{"formula": "TiNi14Ga", "sg": "P4/mmm", "xc": "r2SCAN + spin-orbit coupling", "Ti orbital magnetic moment (spin quantization axis along c) [μB]": -0.005, "orbital moment of Ti for a-axis magnetisation [μB]": -0.006}
{"formula": "Sc4Ag3Sn", "sg": "P4/mmm", "xc": "r2SCAN", "worst-axis resistivity scaling figure of merit ρ_0 × λ [×10⁻¹⁶ Ω m²]": 18.8}
{"formula": "CaMg2Cu2Ge2", "sg": "R-3m", "xc": "r2SCAN", "Ca 3d contribution to N(E_F) in states per eV per Ca atom": 0.34, "Cu 3d contribution to N(E_F) in states per eV per Cu atom": 0.063, "Ge 4s contribution to N(E_F) in states per eV per Ge atom": 0.007, "Ge 4p contribution to N(E_F) in states per eV per Ge atom": 0.23}
{"formula": "CuCoBr4", "sg": "I-4", "xc": "r2SCAN+U+rVV10", "volume per atom [Å³ per atom]": 28.3}
{"formula": "Cd4ZrTiO8", "sg": "P2221", "xc": "PBEsol", "orientationally averaged effective hole mass (harmonic average) [m_e]": 1.590, "median energy of optical transitions [eV]": 6.192, "enthalpy of mixing ΔH_mix from the P4322 end members Cd2TiO4 and Cd2ZrO4 [meV per atom]": 3.653}
{"formula": "ScSn3(010)", "sg": "Cmcm", "case": "terminated by 2 Sn over Sc", "xc": "r2SCAN", "isotropic surface stress f (tensile positive) [N/m]": 0.2}
{"formula": "Dy4Sb3", "sg": "I-43d", "xc": "r2SCAN+rVV10", "K_0 [GPa]": 76}
{"formula": "Na3AlP2", "sg": "Ibam", "xc": "r2SCAN", "K_0 [GPa]": 30}
{"formula": "P-6m2 MoC(10-10)/F-43m TaRuSb(110)", "xc": "r2SCAN+rVV10", "shortest nearest-neighbour distance across the interface [Å]": 2.00, "interface dipole Δ [eV]": 1.65}
{"formula": "Ca2Bi2Se5", "sg": "P-3m1", "case": "at 600 K", "xc": "r2SCAN+rVV10", "phonon frequency at which cumulative κ_lat reaches 50% of the total [cm⁻¹]": 37, "phonon frequency at which cumulative κ_lat reaches 90% of the total [cm⁻¹]": 111}
{"formula": "LaCu3AlTc3O12", "sg": "P21/m", "xc": "r2SCAN+U", "shear elastic modulus [GPa]": 108, "modulus of elasticity [GPa]": 278}
{"formula": "Ba3Sc2O6", "sg": "I4/mmm", "xc": "r2SCAN", "electron effective mass [m_e]": 1.10}
{"formula": "Sr3Rh4Sn4", "sg": "I-43m", "xc": "r2SCAN", "closest Rh–Sn contact distance [Å]": 2.57, "closest Sr–Sn contact distance [Å]": 3.33}
{"formula": "Ca6ZnAl", "sg": "I4/mmm", "xc": "r2SCAN", "width of the photon-energy range with hyperbolic dispersion [eV]": 0.00, "average interband contribution to Im(ε) in the 800–2500 nm range": 29}
{"formula": "TaNb", "sg": "P21/m", "xc": "r2SCAN", "optical reflectivity R at 450 nm [%]": 49, "optical reflectivity R at 550 nm [%]": 45, "optical reflectivity R at 633 nm [%]": 50, "optical reflectivity R at 650 nm [%]": 54}
{"formula": "Ti3NbIn2", "sg": "P4/mmm", "xc": "r2SCAN", "3d-projected electron count per Ti site in the occupied bands": 2.9, "occupied Ti 3d band center relative to the Fermi level [eV]": -1.23, "4d-projected electron count per Nb site in the occupied bands": 4.5, "occupied Nb 4d band center relative to the Fermi level [eV]": -1.43, "5s-projected electron count per In site in the occupied bands": 1.1, "occupied In 5s band center relative to the Fermi level [eV]": -6.11}
{"formula": "SrMg2CrN4", "sg": "Pmn21", "case": "electrons", "xc": "HSE06 + spin-orbit coupling", "peak τ-scaled power factor σS²/τ at 300 K [×10¹⁰ W/(m K² s)]": 19, "peak τ-scaled power factor σS²/τ at 600 K [×10¹⁰ W/(m K² s)]": 36, "peak τ-scaled power factor σS²/τ at 900 K [×10¹⁰ W/(m K² s)]": 43}
{"formula": "LiIn(CO3)2", "sg": "R-3", "xc": "r2SCAN", "calculated VBM–CBM gap [eV]": 4.18}
{"formula": "Y3ScAg4", "sg": "Im-3m", "xc": "PET-OMAD-S (machine-learned potential)", "K_0 [GPa]": 71}
{"formula": "La2OBr3", "sg": "C2/m", "xc": "r2SCAN+rVV10", "ΔE_hull [meV per atom]": 25, "atomisation energy per atom [eV per atom]": 5.31, "volumetric mass density [g/cm^3]": 5.26}
{"formula": "Fr3TlO2", "sg": "P21/m", "xc": "r2SCAN+rVV10", "average atomic basin volume of francium from Bader analysis [Å3]": 41.7, "average atomic basin volume of thallium from Bader analysis [Å3]": 39.7, "average atomic basin volume of oxygen from Bader analysis [Å3]": 17.0}
{"formula": "BePd deposited on 4H-SiC(0001)", "xc": "r2SCAN", "interfacial energy per unit area (γ_int) [J/m²]": 1.62}
{"formula": "Hf6IrGa2", "sg": "P-62m", "case": "at 8 GPa", "xc": "CHGNet 0.3.0 (machine-learned potential)", "volume per atom [Å³ per atom]": 18.8}
{"formula": "wurtzite GaN", "sg": "P63mc", "case": "C on Ga's site next to C on N's site", "xc": "HSE06", "binding energy of the complex for (C_Ga-C_N)• formed from C_Ga• + C_N× (positive = bound) [eV]": 1.52, "binding energy of the complex for (C_Ga-C_N)× formed from C_Ga• + C_N′ (positive = bound) [eV]": 1.44}
{"formula": "K2PbHgBr6", "sg": "R3", "xc": "r2SCAN+rVV10", "electron effective mass [m_e]": 0.45}
{"formula": "Ca4Rh7Bi6", "sg": "Im-3m", "xc": "r2SCAN", "K_0 [GPa]": 97}
{"formula": "Cu2HgI5", "sg": "P1", "xc": "r2SCAN+U+rVV10", "mean Bader charge on copper atoms [e]": 0.43, "mean Bader charge on mercury atoms [e]": 0.43, "mean Bader charge on iodine atoms [e]": -0.26}
{"formula": "Li2PbMgCl6", "sg": "R3", "xc": "r2SCAN + spin-orbit coupling", "valence-band spin splitting [meV]": 17, "conduction-band spin splitting [meV]": 130}
{"formula": "PtTi3S8", "sg": "R-3m", "xc": "r2SCAN + spin-orbit coupling", "remark": "The undoped crystal's own electrons and holes change the coefficient by 10 μV/K or more up to 10¹⁹ per cm³ at 600 K and up to 10²⁰ at 900 K, and the second set's often at heavier doping and lower temperature too. Those values hang on the gap, and on giving electrons and holes the same relaxation time. r2SCAN usually makes a gap too narrow. HSE06 gives these bands a gap of 0.74 eV", "intrinsic a-axis conductivity per unit relaxation time (σ_a/τ) at T = 300 K [×10¹⁸ per Ω m s]": 0.015, "intrinsic a-axis conductivity per unit relaxation time (σ_a/τ) at T = 600 K [×10¹⁸ per Ω m s]": 0.68, "intrinsic a-axis conductivity per unit relaxation time (σ_a/τ) at T = 900 K [×10¹⁸ per Ω m s]": 3.4, "intrinsic c-axis conductivity normalised by the relaxation time τ at 300 K [×10¹⁸ per Ω m s]": 0.0014, "intrinsic c-axis conductivity normalised by the relaxation time τ at 600 K [×10¹⁸ per Ω m s]": 0.058, "intrinsic c-axis conductivity normalised by the relaxation time τ at 900 K [×10¹⁸ per Ω m s]": 0.30}
{"formula": "ZrInSe", "sg": "P4/nmm", "xc": "PBEsol", "remark": "without LO-TO splitting", "highest optical phonon frequency at Γ [cm⁻¹]": 221}
{"formula": "C6H8CaO7", "sg": "C2/m", "xc": "r2SCAN+rVV10", "volume per atom [Å³ per atom]": 9.5, "experiment": "volume 9.95 Å³/atom (100 K, diffraction)"}
{"formula": "CaNbSbO6", "sg": "Cm", "xc": "r2SCAN", "remark": "without LO-TO splitting", "highest optical phonon frequency at Γ [cm⁻¹]": 854}